With r2SCAN meta-GGA, we obtain for Fe2NiPt3 (Cmmm) an elastic constant C44 of 103 GPa, an elastic constant C55 of 106 GPa and an elastic constant C66 of 131 GPa.
With r2SCAN meta-GGA, we obtain for ScNi3 intermetallic (Pm-3m, cubic) a calculated bandgap energy of 0.0 eV.
With r2SCAN+rVV10, we obtain for GeSe3Ti (Pnma, orthorhombic) an electron DOS effective mass of 2.1 mₑ, an effective density of states in the conduction band at 300 K of 7.9e+19 cm⁻³, an energy separation to the next conduction band of 0.00 eV, an effective hole mass of 0.80 mₑ, a m*_DOS,h of 1.6 mₑ and an effective density of states in the valence band at 300 K of 5.2e+19 cm⁻³.
With SCAN, we obtain for the osmium cobalt germanide Os2Co3Ge (P-3m1, trigonal) (remark: doubtful) a cell volume per atom of 12 A^3/atom.
With r2SCAN meta-GGA, we obtain for the (311) surface of TbN (Fm-3m) (ending in half a plane of Tb over N) a displacement of surface terbium atoms away from the middle of the slab of -0.12 Å.
Experiment gives CsDyZnTe3 (Cmcm) a band gap of 2.12 eV (approximate value). With r2SCANh, we obtain for CsDyZnTe3 (Cmcm) (on the r2SCAN+rVV10 structure) (remark: 4f levels left out) a calculated minimum direct band gap of 2.23 eV.
Experiment gives OPd2Zr4 (Fd-3m) a volume of 17.24 Å³/atom (diffraction). Calculations on eta-OPd2Zr4 with r2SCAN meta-GGA yield a cell volume per atom of 17 A^3/atom.
Calculations on KPSe5Ti (C2/m, monoclinic) with HSE06 with spin–orbit coupling yield a Seebeck coefficient along the maximum-conductivity direction at zero doping and T = 900 K of -656 μV/K, a S (undoped, second-best conducting axis, 900 K) of 991 μV/K and a zero-doping Seebeck coefficient at 900 K in the third most conductive principal direction of 284 μV/K.